| Compound | Symmetry | Case | Method | Result | measured |
|---|---|---|---|---|---|
| MgGeN₂ | R3̄m, no. 166 | - | PET-OMAD-S (machine-learned potential) | elastic modulus C44 123.6 GPa; Poisson's ratio (Voigt–Reuss–Hill average) 0.187; aggregate compressional wave velocity V_P 8.501 km s⁻¹; aggregate shear-wave velocity V_S 5.276 km s⁻¹; Debye temperature Θ_D from the average sound velocity 818.7 K | - |
| CaAl₂C₂ | P3̄m1, no. 164 | - | PET-OMat-S (machine-learned potential) | elastic modulus C44 101.3 GPa; Poisson's ratio (Voigt–Reuss–Hill average) 0.163; aggregate compressional wave velocity V_P 9.325 km s⁻¹; aggregate shear-wave velocity V_S 5.916 km s⁻¹; Debye temperature Θ_D from the average sound velocity 820.9 K | - |
| defect chalcopyrite CdAl₂Se₄ | - | - | DFT-PBEsol | elastic modulus C44 30.09 GPa; Poisson's ratio (Voigt–Reuss–Hill average) 0.268; aggregate compressional wave velocity V_P 3.746 km s⁻¹; aggregate shear-wave velocity V_S 2.109 km s⁻¹; Debye temperature Θ_D from the average sound velocity 238.0 K | - |
| InBP₂ | R3̄m, no. 166 | - | MACE-MPA-0 (machine-learned potential) | elastic modulus C44 11.15 GPa; Poisson's ratio (Voigt–Reuss–Hill average) 0.409; aggregate compressional wave velocity V_P 4.257 km s⁻¹; aggregate shear-wave velocity V_S 1.671 km s⁻¹; Debye temperature Θ_D from the average sound velocity 220.0 K | - |
| alpha-LiBi | - | - | PET-OMAD-S (machine-learned potential) | elastic modulus C44 9.68 GPa; Poisson's ratio (Voigt–Reuss–Hill average) 0.325; aggregate compressional wave velocity V_P 2.731 km s⁻¹; aggregate shear-wave velocity V_S 1.392 km s⁻¹; Debye temperature Θ_D from the average sound velocity 163.1 K | Debye temperature 133 K (calorimetric, T^3 term of low-temperature heat capacity in 1 kOe) |
| LaAl₂As₂ | P3̄m1, no. 164 | - | PET-OMat-S (machine-learned potential) | elastic modulus C44 46.15 GPa; Poisson's ratio (Voigt–Reuss–Hill average) 0.297; aggregate compressional wave velocity V_P 4.540 km s⁻¹; aggregate shear-wave velocity V_S 2.438 km s⁻¹; Debye temperature Θ_D from the average sound velocity 285.4 K | - |
| Al₃BN₂P₂ | P4̄m2, no. 115 | +1.6% strain applied along the [001] axis | DFT-PBEsol | elastic modulus C44 120.5 GPa; E_strain 1.412 meV atom⁻¹; stress along the uniaxial loading direction (positive for tension) 2.275 GPa; Poisson's ratio (Voigt–Reuss–Hill average) 0.241; aggregate compressional wave velocity V_P 9.671 km s⁻¹; aggregate shear-wave velocity V_S 5.650 km s⁻¹ | - |
| γ-TiAl | - | 2 GPa | PET-OMAD-S (machine-learned potential) | elastic modulus C44 115.6 GPa; Poisson's ratio (Voigt–Reuss–Hill average) 0.264; aggregate compressional wave velocity V_P 7.110 km s⁻¹; aggregate shear-wave velocity V_S 4.025 km s⁻¹; Debye temperature Θ_D from the average sound velocity 534.6 K | TiAl (γ, P4/mmm) at ambient pressure: Poisson's ratio 0.238 |
| body-centered cubic Mo | - | - | DFT-PBE | elastic modulus C44 99.93 GPa; Poisson's ratio (Voigt–Reuss–Hill average) 0.304; aggregate compressional wave velocity V_P 6.438 km s⁻¹; aggregate shear-wave velocity V_S 3.413 km s⁻¹; Debye temperature Θ_D from the average sound velocity 452.6 K | C44 111 GPa (single crystal, 298 K), Poisson's ratio 0.32, longitudinal speed of sound 6370 m/s (bcc, 298 K), transverse speed of sound 3350 m/s (bcc), Debye temperature 460 K (bcc) |
| fluorite-type PtSn2 | Fm-3m | - | DFT-PBEsol | elastic modulus C44 23.09 GPa; Poisson's ratio (Voigt–Reuss–Hill average) 0.386; aggregate compressional wave velocity V_P 3.655 km s⁻¹; aggregate shear-wave velocity V_S 1.573 km s⁻¹; Debye temperature Θ_D from the average sound velocity 187.8 K | - |
| MnGaSn | P4/nmm, no. 129 | - | MACE-MPA-0 (machine-learned potential) | elastic modulus C44 39.75 GPa | - |
| In₂GaSb₃ | I4̄m2, no. 119 | - | DFT-PBEsol | elastic modulus C44 29.12 GPa; Poisson's ratio (Voigt–Reuss–Hill average) 0.286; Vickers hardness predicted by an empirical model 3.410 GPa; aggregate compressional wave velocity V_P 3.651 km s⁻¹; aggregate shear-wave velocity V_S 2.000 km s⁻¹; Debye temperature Θ_D from the average sound velocity 207.9 K | - |